{"compound": "Co3Cu", "space_group": "R-3m", "method": "r²SCAN", "real dielectric function ε_1(633 nm)": -10, "dielectric loss factor ε″ at 633 nm wavelength": 20}
{"compound": "Co1 O6 Ti1 Y2", "space_group": "P21/c", "system": "temperature: 600 K", "method": "r²SCAN+U", "50% thermal conductivity accumulation frequency at 100 nm grain size [cm^-1]": 76, "90% thermal conductivity accumulation frequency at 100 nm grain size [cm^-1]": 270}
{"compound": "In2SeS", "space_group": "P2/m", "method": "r²SCAN", "remark": "doubtful: it includes the strain energy of another functional's geometry", "formation energy from the elements [eV per atom]": -0.65}
{"compound": "amorphous AlSiHfON (29.9 at.% Al, 9.3 at.% Si, 2.9 at.% Hf, 35.3 at.% O and 22.6 at.% N)", "method": "r²SCAN with HSE06's shift", "remark": "a learned potential made the glass", "calculated optical band gap E_g from the Tauc plot [eV]": 4.548, "RI at 633 nm": 1.875}
{"compound": "sillenite Bi12GeO20", "method": "LDA", "cell length a [Å]": 9.991, "observed": "a = 10.145 Å"}
{"compound": "InAlSnF6", "space_group": "Cm", "method": "r²SCAN+rVV10", "remark": "without LO-TO splitting", "maximum zone-center phonon frequency (no LO-TO splitting) [cm^-1]": 604}
{"compound": "B2 O7 Th2", "space_group": "P-1", "method": "HSE", "formation energy from the elements [eV per atom]": -3.31}
{"compound": "TaPd3Pt4", "space_group": "I4/mmm", "method": "r²SCAN", "tantalum 5d density of states at the Fermi energy per eV per tantalum atom": 0.36, "palladium 4d density of states at the Fermi energy per eV per palladium atom": 0.66, "platinum 5d density of states at the Fermi energy per eV per platinum atom": 0.49}
{"compound": "Ca1 F8 In2", "space_group": "C2/m", "system": "Sn on the In site (Sn_In), growth conditions most conducive to defect formation", "method": "r²SCAN with HSE06 band edges", "formation energy with the Fermi level at midgap [eV]": -1.06}
{"compound": "HfTiO4 (hafnium titanate)", "space_group": "P-1", "system": "H interstitial (H_i)", "method": "DD-RSH-CAM", "remark": "further charges may be stable", "ε(0/+1) − E_v [eV]": 3.95}
{"compound": "Ir1 La1 Ni2", "space_group": "R-3m", "method": "r²SCAN", "Bader volume averaged over La sites [Å³]": 21.8, "Bader volume averaged over Ni sites [Å³]": 13.9, "Bader volume averaged over Ir sites [Å³]": 23.7}
{"compound": "Sr2GaAlS5", "space_group": "Cmc21", "method": "r²SCAN", "remark": "signs depend on the cell's orientation", "d15 [pC/N]": -4.0, "d24 [pC/N]": 8.9, "d31 [pC/N]": -2.3, "d32 [pC/N]": 6.2, "d33 [pC/N]": 2.7}
{"compound": "KAlMo2O8", "space_group": "P-3m1", "method": "r²SCAN", "volume [Å³ per atom]": 15.6}
{"compound": "Al1 Co5 Ti4", "space_group": "P4/mmm", "method": "r²SCAN", "unscreened plasma frequency [eV]": 3.79, "root mean square (RMS) electron velocity on the Fermi surface [×10⁵ m/s]": 3.90, "ρλ [×10⁻¹⁶ Ω m²]": 14.1, "min. plasma freq. [eV]": 3.19, "maximum plasma frequency [eV]": 4.06, "figure of merit ρλ along the optimal transport axis [×10⁻¹⁶ Ω m²]": 12.2}
{"compound": "Ca6 Se5 Te1", "space_group": "C2/m", "system": "electrons in the conduction band", "method": "r²SCAN + spin-orbit coupling", "S at carrier concentration 1e+18 cm⁻³ and T = 300 K [μV K⁻¹]": -495, "S at carrier concentration 1e+19 cm⁻³ and T = 300 K [μV K⁻¹]": -299, "S at carrier concentration 1e+20 cm⁻³ and T = 300 K [μV K⁻¹]": -124, "S at carrier concentration 1e+21 cm⁻³ and T = 300 K [μV K⁻¹]": -29}
{"compound": "amorphous Ta63Hf37 oxide", "method": "r²SCAN", "remark": "a learned potential made the glass", "ε_s": 18.3}